Computed values

DFT-r2SCAN gives Tm3Al2(100) surface (P4_2/mnm, tetragonal) (a half layer of Tm termination above 2 Al) a surface energy σ of 1.29 J m-2.

BEEF-vdW predicts that sodium iodide (NaI) (Fm-3m, cubic) has a calculated E_g of 3.67 eV. Experiment gives it a band gap of 5.89 eV.

DFT-r2SCAN predicts that Zr3CoAu (C2/m, monoclinic) has a Re ε_r at 633 nm wavelength of -5.2 and an ε_2 at 633 nm of 26.

DFT-r2SCAN predicts that a carbon interstitial in ZrMoN (P4/nmm, tetragonal) has a single-atom carbon binding energy in the host of -0.83 eV, a volume occupied by a single inserted C atom of 6.6 Å^3 and a difference in total cell magnetic moment (with minus without one interstitial C atom) of 0.00 Bohr magnetons.

Boltzmann equation in r2SCAN gives TiVO3 (R3c, rhombohedral) (temperature: 300) an average phonon linewidth-to-frequency ratio at 300 K from the Boltzmann transport equation with r2SCAN of 1.26 % and a r2SCAN BTE coherent share of κ_lat at 300 K of 2.11 %.

DFT-r2SCAN predicts that Cm3Si6N11 (P4bm) has a calculated E_g of 2.68 eV.

r2SCAN+U predicts that CrUF6 (C2/m, monoclinic) has an electron effective mass m_n* (density of states) of 5.4 m_e, a conduction band effective density of states N_c at 300 K of 3.2e+20 cm^-3, an energy distance to the next-lowest conduction band with the same spin orientation of 0.06 eV, an energy separation to the opposite-spin conduction band minimum of 0.94 eV, an effective mass (holes) of 5.3 m_e and a m_h* (DOS) of 6.6 m_e.

r2SCAN+rVV10 shifted to the HSE06 gap predicts that Ag2TcCl6 (R-3, rhombohedral) has a static refractive index n(0) of 2.20, a high-frequency dielectric constant of 4.84, a n at 589 nm of 2.38, a double refraction at long wavelengths of 0.054, a birefringence at a wavelength of 589 nm of 0.073 and a direct-transition absorption onset at α = 1 × 10⁴ cm⁻¹ of 2.71 eV.

r2SCAN+rVV10 gives tetragonal SnO2 (100)/cubic ZnSe (110) a work of interfacial separation of 0.555 J m-2, a minimum distance across the interface d_min of 1.99 angstrom and a dipole potential step across the interface of 0.671 eV.

mBEEF gives zinc tungstate (ZnWO4) (C2, monoclinic) (remark: doubtful: it includes the strain energy of another functional's geometry) an E_form of -1.94 eV atom⁻¹. As measured, ZnWO4 (P2/c) has a formation enthalpy of -1231 kJ/mol (298 K, Kubaschewski's thermochemical tables).

DFT-r2SCAN predicts that Mg14SnBi (Amm2, orthorhombic) has a partial DOS of Sn 5s states at E_F per eV and Sn atom of 0.049, a partial DOS of Sn 5p states at E_F per eV and Sn atom of 0.46, a partial DOS of Bi 6s states at E_F per eV and Bi atom of 0.027 and a partial DOS of Bi 6p states at E_F per eV and Bi atom of 0.32.

DFT-r2SCAN gives K3DyOs2O9 (P-3m1) an E_form of -1.92 eV atom⁻¹.